DFT results

* zinc-blende GaSb (F-43m), Te on Sb's site next to a vacancy of Sb: hybrid DFT (HSE06) (remark: Te_Sb–v_Sb(0) can rearrange into a lower defect; the host may rearrange around Te_Sb–v_Sb(0); Te_Sb–v_Sb can rearrange into a lower defect; v_Sb can rearrange into a lower defect) binding energy of the complex (Fermi energy at mid-gap, isolated defects minus complex) 0.65 eV, binding energy of the complex (neutral pair from neutral constituents, isolated defects minus complex) 1.16 eV
* cotunnite-type ZrO2 (Pnma): mTASK calculated smallest valence-to-conduction band gap at the same k-point 4.233 eV; vs observed: ZrO2 (monoclinic, P21/c): smallest direct gap 5.3 eV (electron energy loss spectroscopy)
* Cs₂Mg₂AsSb (No. 99): DFT-PBEsol bulk modulus B 20 GPa
* Ba4BiAsI2 (P2/m): r2SCAN shifted to the HSE06 gap + spin-orbit coupling b-axis refractive index at 589 nm 2.73, RI at 589 nm (13° from the c axis) 2.81, RI at 589 nm (vibration direction 32° from a) 2.88
* barium magnesium silicide BaMg₂Si₂ (No. 139), valence-band holes: r2SCAN + spin-orbit coupling (remark: The undoped crystal's own electrons and holes change the coefficient by 10 μV/K or more up to 10²¹ per cm³ at 300 K, up to 10²¹ at 600 K and up to 10²¹ at 900 K, and the second set's often at heavier doping and lower temperature too. Those values, of which some even have their sign reversed, hang on the overlap, and on giving electrons and holes the same relaxation time. r2SCAN can close a real gap. HSE06 gives these bands no gap) S (300 K, doping 1e+18 cm⁻³) 2 uV/K, S (300 K, doping 1e+19 cm⁻³) 2 uV/K, S (300 K, doping 1e+20 cm⁻³) 4 uV/K, S (300 K, doping 1e+21 cm⁻³) 11 uV/K
* Ba₂OF₂ (No. 72): DFT (r2SCAN) bulk modulus B 37 GPa
* pyrite-type zinc disulfide: DFT (r2SCAN) averaged Zn self-IFC 58 N/m, averaged S self-IFC 158 N/m
* AgBSe₂ (No. 122), (110) surface plane, 6.0 Å film: vdW-DF-C09 CBM depth below vacuum 3.74 eV
* Ag2SnF7 (C2/c): r2SCAN + spin-orbit coupling silver orbital moment m_orb for the [1 0 0.23] spin direction 0.028 μB, orbital moment μL of Ag for b-axis magnetisation 0.081 μB
* TbAs(100) on a ZnGa₂O₄(100) substrate: r2SCAN+rVV10 shortest nearest-neighbour distance across the interface 2.15 Å
* C₆H₈AgIN₂ (No. 2): r2SCAN+rVV10 shifted to the HSE06 gap RI at 589 nm (vibration direction 46° from a) 1.81, RI at 589 nm (47° from the c axis) 1.97, RI at 589 nm (vibration direction 45° from a) 2.00
* Ti₃Nb₃Ir₂ intermetallic (No. 155): DFT (r2SCAN) hyperbolic window width 0.00 eV, mean ε2 over 800–2500 nm (interband only, no Drude term) 58
* BaRh₂Sn₂ intermetallic (No. 139): DFT (r2SCAN) volume 24.3 Å³/atom
* praseodymium ruthenium germanide PrRuGe (No. 129): DFT (r2SCAN) CIE L* 76, CIE 1976 a* coordinate -6, color parameter b* 5, chroma (C*ab) 7
* Ruddlesden-Popper K₃Zn₂F₇, substitutional Al on the Zn site, in the growth that favours it most: r2SCAN with HSE06 band edges (remark: further charges may be stable) E_form (EF at midgap) -0.55 eV
* KNaIn₂IBr₃ (No. 6): DFT (r2SCAN) direction-averaged hole mass mh (harmonic mean) 0.972 m0, Γ-point frequency of the computational cell's topmost phonon branch 144.8 cm⁻¹, alloy formation enthalpy from the P2/m parent compounds KNaIn₂I₄ and KNaIn₂Br₄ 0.935 meV per atom
* platinum indium germanide Pt₅InGe (No. 123), +1.5% biaxial strain in the (001) plane: r2SCAN-L electronic DOS in a window of about ±0.2 eV centered on the Fermi energy 0.518 states/eV per atom
* hafnium osmium oxide Hf₁₅OsO₃₂ (No. 1), (201̄) surface plane: DFT (r2SCAN) (remark: may be polar) surface energy per unit area 1.60 J/m^2
* platinum tin sulfide PtSnS (No. 29), temperature: 300: DFT (r2SCAN) lattice contribution to the c-axis thermal conductivity at 300 K from Boltzmann transport theory at the r2SCAN level 15.07 W/m-K
* silver manganese titanium sulfide AgMnTiS₄ (No. 74), -3% biaxial strain in the (001) plane: DFT (r2SCAN) calculated E_gap 0.00 eV
* SrAl2Cm2O7 (I4/mmm): DFT (r2SCAN) E_hull 0.0 meV per atom, cohesive energy per atom 6.46 eV per atom, mass per unit volume 8.94 g cm⁻³, total magnetization 0.00 μB per formula unit, formation energy per atom including spin-orbit coupling -3.416 eV per atom
* YAlTeO₆ (No. 163), Te vacancy defect: r2SCAN with HSE06 band edges (5-/6-) defect level above the top of the valence band 5.10 eV, (5-/6-) defect level below the bottom of the conduction band 0.54 eV
* barium ruthenium oxide BaRu₃O₉ (No. 11): hybrid DFT (HSE06) calculated lowest direct bandgap 0.45 eV
* CdI2-type tin diselenide, temperature: 300: HSE06+D3 BTE-calculated κ_latt in the direction of easiest heat flow at 300 K (DFT-HSE06) 9.56 W/m-K, HSE06-BTE average κ_lat at 300 K with no isotope scattering 7.22 W/m-K, relative contribution of four-phonon processes to the scattering of heat-carrying modes at 300 K, from the Boltzmann transport equation with HSE06 4.3 %, κ-weighted median phonon MFP (HSE06, BTE, 300 K) 30.2 nm, lattice thermal conductivity κa at 300 K (Boltzmann transport, HSE06 hybrid functional) 9.56 W/m-K, phononic thermal conductivity κph parallel to the crystallographic b axis at 300 K from the BTE at the HSE06 level 9.56 W/m-K; vs observed: thermal conductivity 6.9 W/(m K) (single crystal, in the basal plane, 300 K, laser flash)
* Ba₆AuP₂I₃ (No. 12): r2SCAN+rVV10 zz component of the P electric-field-gradient tensor in its principal axis system 1.05 ×10²¹ V/m², P quadrupolar asymmetry parameter ηQ 0.17
* LiTa8Mo4N16 (P4/mmm): DFT (r2SCAN) magnetic moment per atom 0.00 μ_B/atom
* Ta₂Te₃S (No. 164): r2SCAN+rVV10 (remark: the magnetic order is undecided) max. atomic moment 0.41 μB, Js 0.11 T, abs(P(EF)) 35 %, magnetic energy difference ΔE = E_other − EFM (lowest-energy other order) 0.0 meV per magnetic atom
* a-Si₀.₅₂Al₀.₃Y₀.₁₈O₁.₇₆: r2SCAN+rVV10 (remark: a learned potential made the glass; this method failed its lab check; its conductivities tend to be low) κ at 300 K in the Allen-Feldman model 0.905 W/m-K, thermal diffusivity at 300 K 0.436 mm²/s
* CdBe2S2Se (Imm2): DFT-PBEsol calculated smallest valence-to-conduction band gap at the same k-point 1.647 eV
* Al(100) deposited on Ba₅Sb₄(001), lattice match 2: r2SCAN+rVV10 with HSE06 band edges (remark: this method failed a lab check: a barrier's change between two metals on one substrate) n-type SBH 0.675 eV, p-type SBH 0.0385 eV
* PTeS₃ (No. 14): r2SCAN+rVV10 bulk modulus B 13 GPa
* C20H20Cl2N4PtS4 (P-1): r2SCAN+rVV10 C44 6.4 GPa, C55 1.5 GPa, C66 5.8 GPa, C14 1.5 GPa, C15 -1.3 GPa, C16 3.3 GPa